DFT results

compound & symmetry & case & theory & remark & result & experiment \\
\hline
Ag2IrCl6 & R-3 & - & LDA & - & formation energy -0.73 eV/atom & - \\
tetragonal As2 Gd1 O2 Pr1 Zn2 & P4mm & - & r²SCAN & 4f levels left out & calculated least direct gap 1.25 eV & - \\
Rb2NaNbSe4 & Fddd & - & r2SCAN+rVV10 & - & electron effective mass 1.60 m_e & - \\
trigonal Ba1 Ca2 Mg1 O8 Si2 & P$\bar{3}$ & Ca-site La (LaCa), in the growth that favours it most & r2SCAN with HSE06 band edges & further charges may be stable & formation energy with Fermi level at valence band top (charge +1) -3.85 eV; formation energy with Fermi level at valence band top (charge -1) 8.88 eV; formation energy with Fermi level at valence band top (charge -2) 15.26 eV; formation energy with Fermi level at valence band top (charge -3) 22.43 eV & - \\
triclinic As1 Ga1 S3 Se1 & P1 & - & r2SCAN+D3(BJ) & - & mean electronic relative permittivity 5.762; long-wavelength refractive index (mean over directions) 2.400 & - \\
hexagonal Ge2 La6 Pd1 & P$\bar{6}$2m & - & r²SCAN & - & states at the Fermi level 0.96 per eV per atom & - \\
hexagonal B9 Ba3 Lu1 O18 & P6$_{3}$/m & - & r²SCAN & - & volume 12.1 Å³/atom & - \\
rhombohedral diarsenic tritelluride & - & -0.8% biaxial strain in the (0001) plane & BEEF-vdW & - & volume 29.8 Å³/atom & unstrained As2Te3 (C2/m): volume 28.35 Å³/atom (300 K, diffraction) \\